First-principles data

## CaB5O8(OH)·H2O (P21/c), Si on B's site, site 4e at 0.32 0.05 0.65, in the growth that favours it most
r2SCAN+rVV10 with HSE06 band edges results
defect formation energy with E_F halfway between the VBM and CBM: 1.87 eV

## β-Ga2O3 (C2/m), Cl on O's site next to N on O's site
r2SCAN results
remark: Cl_O–N_O(+4) may not be converged
metastable (4+/3+) thermodynamic transition level above the valence band edge: 0.19 eV

## CsHoCdTe3 (Cmcm), Mg on Ho's site
r2SCAN+rVV10 with HSE06 band edges results
remark: further charges may be stable
zero-phonon transition energy for electron capture by the q = 0 defect: 1.81 eV
relaxation energy E_rel (electron capture, initial charge 0): 0.79 eV
average phonon energy for electron capture in charge state 0: 13 meV
lower bound to the Huang-Rhys S factor for electron capture at a centre in charge state 0: 58.7
classical activation energy for non-radiative electron capture by a centre of charge 0: 0.33 eV
vertical emission energy for radiative electron capture by the 0 state: 1.02 eV

## CrB-type MnB
r2SCAN results
average volume per atom: 8.3 Å^3/atom
lab value: MnB (Pnma): volume 8.59 Å³/atom (300 K, diffraction)

## FrScO2 (P63/mmc)
PET-MAD-S 1.6 (machine-learned potential) results
lowest q = 0 optical phonon frequency ν_opt (minus sign if imaginary): 32.55 1/cm

## ZrS2 (No. 61)
LDA results
calculated lowest direct bandgap: 0.718 eV

## SrGa3Al4 (P4/mmm)
PET-OMat-S (machine-learned potential) results
elastic constant C44: 40.07 GPa
Poisson's ratio (Hill): 0.289
v_L (polycrystal): 4.806 km s⁻¹
S-wave velocity of the polycrystalline material: 2.620 km s⁻¹
elastic Debye temperature θ_D: 316.3 K

## calcite-type ScBO3, Be incorporated on the B sublattice (Be_B)
r2SCAN with HSE06 band edges results
remark: further charges may be stable
(0/1-) thermodynamic transition level above the valence band edge: 1.40 eV
(0/1-) thermodynamic transition level below the conduction band edge: 4.89 eV

## Cu(NH3)2Br (No. 15)
r2SCAN+rVV10 results
m_e* (DOS): 0.51 m₀
effective density of states in the conduction band at 300 K: 9.1e+18 per cm³
spacing of the two lowest CBs: 1.16 eV
effective mass of a hole (m*_h): 1.2 m₀
DOS effective mass m*_DOS (holes): 3.6 m₀
effective density of states for holes at T = 300 K: 1.7e+20 per cm³

## β-PbO (No. 57), Pm incorporated on the Pb sublattice (Pm_Pb), growth conditions giving the lowest defect formation energy
r2SCAN+rVV10 with HSE06 band edges results
defect formation energy with E_F halfway between the VBM and CBM: 0.85 eV

## K2PtCl4 (No. 123)
r2SCAN+rVV10 results
heat of formation: -1.61 eV atom⁻¹
lab value: formation enthalpy -1064 kJ/mol, or -1.575 eV/atom

## rutile MgF2
PET-OMat (a learned potential that was trained on PBE), at its own relaxed structure and not DFT's results
heat of formation: -3.52 eV atom⁻¹
lab value: formation enthalpy -1120 kJ/mol, or -3.88 eV/atom (298 K, thermochemical tables)